Simulation summary

1. amorphous Sn27.6In6.9O65.5: DFT (r2SCAN) (remark: a learned potential made the glass) static dielectric constant 14.348
2. C13H8Co2MoO7 [P-1, no. 2]: r²SCAN with spin–orbit coupling valence spin splitting 0.00 meV, valence spin splitting coefficient α 0.00 eV Å, conduction spin splitting 0.00 meV, conduction spin splitting coefficient α 0.00 eV Å
3. Sr4F9 [I4/mmm]: DFT (r2SCAN) magnetisation 0.059 T
4. Tl2Na2P2S6 [C2/m, no. 12]: r²SCAN+rVV10 calculated least direct gap 2.33 eV, calculated band gap with spin-orbit coupling 1.90 eV
5. Na3SrCO7P [P2_1, no. 4]: hybrid DFT (HSE06) calculated least direct gap 6.26 eV, calculated band gap with spin-orbit coupling 6.26 eV
6. Ge4SnSe3Te2 [R3m, no. 160]: PET-OMAD-S (machine-learned potential) elastic constant C44 31.58 GPa, Poisson's ratio (Hill average) 0.267, longitudinal speed of sound in a polycrystal 3.445 km/s, transverse speed of sound in a polycrystal 1.942 km/s, elastic Debye temperature 221.9 K
7. AlPO4 [I-4, no. 82]: r²SCAN+rVV10 volume 18.3 Å³/atom [experiment: AlPO4 (P3121): volume = 12.89 Å³/atom (diffraction)]
8. AgMo3O14P2 (1 0 0) [P2_1/m, no. 11], outermost layer Ag, subsurface O, from the bulk band edges: hybrid DFT (HSE06) surface ionization energy 6.76 eV
9. amorphous Lu0.7Al0.3O1.5/GaN: r²SCAN with hybrid band edges (remark: a learned potential made the glass; this method failed a lab check: barrier for electrons) electron barrier 1.783 eV
10. MgCu2SiS4 [I-42m, no. 121], holes in the valence band: r²SCAN with spin–orbit coupling highest power factor over relaxation time (300 K) 18 ×10¹⁰ W/(m K² s), highest power factor over relaxation time (600 K) 48 ×10¹⁰ W/(m K² s), highest power factor over relaxation time (900 K) 64 ×10¹⁰ W/(m K² s)
11. Sn2Ga2ZnAg7 [Cmmm, no. 65]: DFT (r2SCAN) electrons per atom (filled shells, Ag 4d) 9.8, band centre from the Fermi level (filled shells, Ag 4d) -5.01 eV, electrons per atom (filled shells, Zn 3d) 10, band centre from the Fermi level (filled shells, Zn 3d) -7.62 eV, electrons per atom (filled shells, Ga 4s) 1.4, band centre from the Fermi level (filled shells, Ga 4s) -5.97 eV
12. Cu2AgSbTe4 [I-42m, no. 121]: DFT (PBEsol) lowest optical phonon at the zone centre (negative if imaginary) 38.92 cm⁻¹
13. BiRh15B16O48 [R-3, no. 148]: B3LYP formation energy -1.85 eV/atom
14. amorphous Ta23.1Ga7.7O69.2: r²SCAN+rVV10 (remark: a learned potential made the glass) density 7.104 g/cm³, Young's modulus 89.018 GPa, mean coordination of the cations 5.359, mean bond length 1.948 Å, formation energy -2.815 eV/atom
15. Ir12CoMn3 [P4/mmm, no. 123]: DFT (r2SCAN) states at the Fermi level 0.87 per eV per atom
16. NbLi3O4 [I4/mmm, no. 139], (110) plane strained biaxially by -1.5%: DFT (r2SCAN) (remark: without LO-TO splitting) highest zone-center phonon 703 cm-1
17. BeGeN2 [Pna2_1, no. 33], Ge_N, Wyckoff 4a, (x, y, z) = (0.09, 0.63, 0.39), μ_i fixed by the compound's decomposition products: r²SCAN with HSE06 band edges (remark: further charges may be stable) formation energy with Fermi level at valence band top (charge +3) 2.87 eV, formation energy with Fermi level at valence band top (charge +2) 3.65 eV, formation energy with Fermi level at valence band top (charge +1) 4.77 eV, formation energy with Fermi level at valence band top (charge 0) 6.75 eV, formation energy with Fermi level at valence band top (charge -1) 9.83 eV
18. Rb2FrF3 [Immm, no. 71]: DFT (r2SCAN) electron effective mass 0.42 m_e
19. AlGaF6 [P312, no. 149]: RPA on RPBE's orbitals, for r²SCAN's lowest face surface energy by the RPA 0.77 J/m²
20. amorphous germanium-selenium-sulfur (23 at.% Ge, 46 at.% Se and 31 at.% S): r²SCAN+rVV10 (remark: a learned potential made the glass; its conductivities tend to be high) Cahill-Pohl minimum thermal conductivity at 300 K 0.25 W/(m K), Cahill-Pohl minimum thermal conductivity at high temperature 0.26 W/(m K), longitudinal speed of sound 2.15 km/s, transverse speed of sound 1.15 km/s
21. Sn4In3 [I4/mmm, no. 139]: DFT (r2SCAN) states at Fermi level with spin-orbit coupling 0.48 per eV per atom
22. NiCa2Te4O10Cl2 [P-1, no. 2], T = 300 K: r²SCAN+U median speed (heat carriers along the best direction) 1.5 km/s, median lifetime (heat carriers along the best direction) 3.0 ps
23. ScMgPdPt [P4mm]: DFT (r2SCAN) states at the Fermi level per eV per atom of its element (Sc 3d) 0.50, states at the Fermi level per eV per atom of its element (Pd 4d) 0.19, states at the Fermi level per eV per atom of its element (Pt 5d) 0.25
24. Zn3Al [Imm2]: DFT (r2SCAN) lowest optical phonon at the zone centre (negative if imaginary) 64.50 cm⁻¹